formula  space group  case  functional  remark  result  expt.
K4(O2)Br3  C2/c, No. 15  -  r2SCAN+rVV10  -  oxygen site moment 0.32 μ_B  -
BN  F-43m, No. 216  pair made of a N vacancy and H at an interstitial site  HSE  v_N–H_i(-1) can rearrange into a lower defect; v_N–H_i can rearrange into a lower defect; shallow levels aren't counted  minimum stable defect charge q -1 e  -
V3PdCu  I4mm  +1.5% biaxial strain in the (001) plane  GGA-PBEsol  -  theoretical Eg 0.00 eV  -
Y2Ni3AlSi4  P-4m2, No. 115  -  r²SCAN  -  absorptive part ε2 of the interband dielectric function averaged from 800 to 2500 nm 22  -
TlAg2AlF6  R-3, No. 148  -  r²SCAN  -  volume per atom 14.7 Å^3/atom  -
CoZn2Si  P2_1, No. 4  -  r²SCAN  -  volume per atom 12.7 Å^3/atom  -
ferroelectric orthorhombic ZrO2  -  Mo substituting for Zr  HSE  -  PL FWHM (300 K, electron capture, initial charge +1) 0.70 eV  -
C16H4Cl4P4  P-1, No. 2  -  r2SCAN-L  -  theoretical smallest direct gap 1.363 eV  -
CeS  Fm-3m  -  vdW-DF2  -  volume per atom 26.6 Å^3/atom  volume 24.11 Å³/atom (diffraction)
MnP-type PdSi  Pnma  -3% biaxial strain in the (001) plane  r2SCAN+SOC  -  theoretical Eg 0.00 eV  unstrained PdSi (B31, Pnma): band gap 0 eV (a metal, no gap)
Cs2NaSnOF5  I4mm  -  HSE  -  theoretical Eg 4.62 eV  -
Ni4CuZn3  R-3m  -  r²SCAN  -  ΔEf -0.18 eV/atom  -
La2Zn  Cmcm  -  r²SCAN  -  C_abs/V of a small sphere in water (400–700 nm) 17 μm²/μm³; C_abs/V of a small sphere in water (700–1350 nm) 4.0 μm²/μm³  -
monoclinic As2Se3  -  Co at an interstitial site  DD-RSH-CAM  -  (2+/+) thermodynamic transition level above the valence band edge 0.34 eV; (2+/+) thermodynamic transition level below the conduction band edge 1.91 eV; (+/0) thermodynamic transition level above the valence band edge 1.88 eV; (+/0) thermodynamic transition level below the conduction band edge 0.37 eV  -
La6CoIn2C  R-3, No. 148  -  r²SCAN  -  ρλ along the worst axis 29.9 ×10⁻¹⁶ Ω m²  -
Ti6RhGa  P-6m2, No. 187  neutral Ga vacancy, Ga-rich conditions  r²SCAN  -  energy of formation 3.45 eV  -